Table 4. Electron affinity of some elements
Element	EA (kJ/mol)
selenium (Se)	195
oxygen (O)	141